At the r²SCAN level, TiFeRh4Zn2 (P4/mmm, No. 123) shows an average volume per atom of 14 Å3/atom.
At the r²SCAN+rVV10 level, Na6ScTa3Si6O24 (P1, No. 1) shows an average volume per atom of 13 Å3/atom.
At the MACE-MPA-0 (machine-learned potential) level, WMoC (Pca21) (+0.8% uniaxial strain along [001]) shows an average volume per atom of 13 Å3/atom.
According to r²SCAN, Nb6FeIr (Pm-3, No. 200) has an average volume per atom of 17 Å3/atom.
According to r²SCAN, TlTbW2O8 (C2/c, No. 15) has an average volume per atom of 13 Å3/atom.
According to r²SCAN, Sr4Ga6O12Te (I-43m, No. 217) has an average volume per atom of 19 Å3/atom.
At the r²SCAN level, RbZn4(BO3)3 (P2/c, No. 13) shows an average volume per atom of 13 Å3/atom. In experiments on it, the volume is 12.80 Å³/atom (diffraction).
According to r²SCAN, NH4NaLi2(SO4)2 (C2, No. 5) has an average volume per atom of 10 Å3/atom. As measured, it has a volume of 10.44 Å³/atom (173 K, diffraction).
At the GGA-PBEsol level, Mg3Au2Hg2Sb4 (P-3m1, No. 164) shows an average volume per atom of 24 Å3/atom.
According to r²SCAN, LiEuBS3 (Pnma, No. 62) has an average volume per atom of 19 Å3/atom.
According to LDA, RbMgBi (P4/nmm, No. 129) (-0.75% isotropic strain within the (110) plane) has an average volume per atom of 33 Å3/atom.
According to r²SCAN+U, RbCeCu2F8 (I422) has an average volume per atom of 15 Å3/atom.
At the HISS level, AgCuGa2Se2Te2 (C2) shows an average volume per atom of 26 Å3/atom.
According to r²SCAN, BaAl2GeS6 (P1, No. 1) has an average volume per atom of 24 Å3/atom.
At the r²SCAN level, Hf6Zn4InPb (I4/mmm, No. 139) shows an average volume per atom of 19 Å3/atom.
According to r²SCAN, Nb4AuC2Sb (P-6m2, No. 187) has an average volume per atom of 15 Å3/atom.
At the r²SCAN level, CaTmMn2C2 (P-4m2) shows an average volume per atom of 17 Å3/atom.
According to r²SCAN, ZrTiPd2 (P21/m, No. 11) has an average volume per atom of 17 Å3/atom.
At the r²SCAN+rVV10 level, BaH2At (Fmmm) shows an average volume per atom of 27 Å3/atom.
According to SOGGA, LaTi2Ge4 (I4/mmm, No. 139) has an average volume per atom of 18 Å3/atom.
At the PET-OMAD-S (machine-learned potential) level, BeHgZnS3 (Imm2, No. 44) (+0.75% isotropic strain within the (100) plane) shows an average volume per atom of 19 Å3/atom.
At the r²SCAN level, VB2 (R-3m) shows an average volume per atom of 8 Å3/atom. When VB2 (P6/mmm) is measured, the volume is 7.93 Å³/atom (295 K, diffraction).
At the EAM (force field) level, Cu7Ag2 (P-31m, No. 162) shows an average volume per atom of 13 Å3/atom.
At the Stillinger-Weber (force field) level, Zn3S2Te (I-4m2, No. 119) (+2.4% isotropic strain within the (001) plane) shows an average volume per atom of 23 Å3/atom.
At the HSE06 level, CaY2Pt2Au (I4mm, No. 107) shows an average volume per atom of 22 Å3/atom.
According to r²SCAN, Ni3ZnGa2 (P6/mmm) has an average volume per atom of 14 Å3/atom.
At the r²SCAN level, KYCu2As2 (P-3m1, No. 164) shows an average volume per atom of 22 Å3/atom.
According to r²SCAN+rVV10, La2AcSb3 (Immm) has an average volume per atom of 36 Å3/atom.
According to HSE06, cesium hexafluoroplatinate(IV) (P-3m1, No. 164) has an average volume per atom of 20 Å3/atom.
At the GGA-PBEsol level, TiNb2TaC4 (Pmmm, No. 47) shows an average volume per atom of 11 Å3/atom.
According to r²SCAN+rVV10, TlCaCd4O(OH)6F5 (Pm, No. 6) has an average volume per atom of 11 Å3/atom.
According to BLYP, Hf3VN4 (Pmmm) (remark: doubtful) has an average volume per atom of 11 Å3/atom.